Simulation summary

Calculations on electron transport in O4SnZr (#15) with HSE06 + SOC yield a maximum S²σ/τ at 300 K for abs(S) ≥ 100 μV/K of 4.8 ×10¹⁰ W/(m K² s). Calculations on Al4Ca2Ir3Zn (#115) with DFT-r2SCAN yield a magnitude of the Zn quadrupole coupling constant of 13.3 MHz and a highest Zn NQR frequency of 4.00 MHz. With r2SCAN+rVV10, we obtain for C30H28CuN8O6S2 (P-1) a hole effective mass parallel to the layers of 6.6 m0, an effective hole mass for density of states calculations of 6.4 m0, a 300 K effective density of valence-band states N_V of 4.1e+20 cm⁻³, a splitting between the top valence band and the next same-spin band of 0.18 eV and a depth of the opposite-spin valence-band top below the VBM of 0.12 eV. Calculations on Se4SnSr2 (#11) with r2SCAN+rVV10 yield an atomic volume of 29.8 Å^3/atom. Calculations on Fe13Si3 (#221) with DFT-r2SCAN yield an electric field gradient (EFG) V_zz at silicon nuclei of -0.36 ×10²¹ V/m² and a Si quadrupolar asymmetry parameter η_Q of 0.00. With r2SCAN+rVV10, we obtain for Cs3PaPm3S8 (#166) an energy separation between the spin-up and spin-down valence band maxima of 2.23 eV and an E_CBM(opposite spin) − E_CBM of 0.07 eV. With r2SCAN+rVV10, we obtain for (Ti0.62Ge0.27Zr0.11)O2 glass (remark: a learned potential made the glass; this method failed its lab check; its conductivities tend to be low) an AF thermal conductivity at 100 K of 0.485 W/mK, an AF thermal conductivity at 150 K of 0.700 W/mK, an AF thermal conductivity at 200 K of 0.855 W/mK, an AF thermal conductivity at 250 K of 0.967 W/mK, an AF thermal conductivity at 400 K of 1.15 W/mK and an AF thermal conductivity at 500 K of 1.21 W/mK. With DD-PBE0, we obtain for cubic NbO6Pb2Sc (#225) (remark: doubtful: the step to a band edge, which was taken from another method's bands, may not hold here) a theoretical direct band gap of 3.865 eV. Experimentally, NbO6Pb2Sc (alloy, Pm-3m) has a band gap of 3.2 eV (optical absorption edge). Calculations on AgLaZn3 (#63) with DFT-r2SCAN yield an electric field gradient (EFG) V_zz at lanthanum nuclei of 2.50 ×10²¹ V/m², a La quadrupolar asymmetry parameter η_Q of 0.65, a magnitude of the La quadrupole coupling constant of 12.5 MHz, a highest La NQR frequency of 2.55 MHz, an electric field gradient (EFG) V_zz at silver nuclei of 5.60 ×10²¹ V/m² and an Ag quadrupolar asymmetry parameter η_Q of 0.40. Calculations on Br8Cu2Mn (#2) with DFT-HSE06 yield a theoretical smallest direct band-gap energy E_g,dir of 1.53 eV. Calculations on Bi2CaTl2 (#139) with PET-MAD-S 1.6 (machine-learned potential) yield a minimum optical phonon frequency ω_min at the Γ point (imaginary modes negative) of -33.59 cm^-1. Calculations on the (001) surface plane of B6Ti5 (#65) (terminated by Ti3B2 over Ti2B4) with DFT-r2SCAN yield a work function of 4.02 eV. With DFT-r2SCAN, we obtain for Al5Ga (#65) an electric field gradient (EFG) V_zz at gallium nuclei of 0.48 ×10²¹ V/m², a Ga quadrupolar asymmetry parameter η_Q of 0.83, a magnitude of the Ga quadrupole coupling constant of 1.98 MHz and a highest Ga NQR frequency of 1.09 MHz. Calculations on ScBeCH (R-3m) with DFT-HSE06 yield a theoretical electronic band gap of 0.00 eV. With DFT-r2SCAN, we obtain for CdLi2O12P4 (#62) a m_e* (DOS) of 0.59 m0, a conduction-band effective DOS at 300 K of 1.1e+19 cm⁻³, an E_CB2 − E_CB1 of 0.87 eV, an effective mass of a hole (m*_h) of 10 m0, an effective hole mass for density of states calculations of 8.6 m0 and a 300 K effective density of valence-band states N_V of 6.3e+20 cm⁻³. With BEEF-vdW, we obtain for the (11-20) surface plane of Au2CaSrZn2 (#164) (9.0-Å-thick slab) a work function of 3.42 eV. With DFT-r2SCAN, we obtain for LaCoS3 (Pnma) an electric field gradient (EFG) V_zz at lanthanum nuclei of -5.00 ×10²¹ V/m², a La quadrupolar asymmetry parameter η_Q of 0.55, a magnitude of the La quadrupole coupling constant of 24.9 MHz, a highest La NQR frequency of 5.16 MHz, an electric field gradient (EFG) V_zz at cobalt nuclei of -2.73 ×10²¹ V/m² and a Co quadrupolar asymmetry parameter η_Q of 0.73. Calculations on HfLaO6Sb (#149) (+1% isotropic strain within the (11-20) plane) with PBEsol0 yield a lowest photon energy hν with α ≥ 10 μm⁻¹ of 6.592 eV, a reflectance R at λ = 589 nm of 8.980 %, an index of refraction at 589 nm of 1.856, a k at 589 nm of 0.000, an index of refraction at 193 nm of 2.345 and a k at 193 nm of 0.066. With r2SCAN+rVV10, we obtain for C15H18ClNO4S (#4) a formation enthalpy of -0.28 eV atom⁻¹. Calculations on LuSi (Cmcm) (on the lattice of HfSi) with DFT-HSE06 yield a theoretical electronic band gap of 0.00 eV. When unstrained LuSi (Cmcm) is measured, the band gap is 0 eV (metallic, no gap). With DFT-r2SCAN, we obtain for B2CrHf2 (#127) a shear modulus of 151 GPa, an elastic modulus (E) of 359 GPa, a Poisson's ratio σ of 0.19, a calculated density of 11.2 g/cm3, a B of 191 GPa and a universal elastic anisotropy index of 0.22. With DFT-r2SCAN, we obtain for Sr3Al3Ge2SbO14 (P321) a bulk modulus B_0 of 109 GPa. Calculations on AgCFeLa2 (#123) with DFT-r2SCAN yield a shear modulus of 38.2 GPa, an elastic modulus (E) of 98.6 GPa, a Poisson's ratio σ of 0.29, a calculated density of 6.87 g/cm3, a B of 78.4 GPa and a universal elastic anisotropy index of 1.3. Calculations on Al6AsN4P (#156) with DFT-r2SCAN yield an atomic volume of 13.5 Å^3/atom.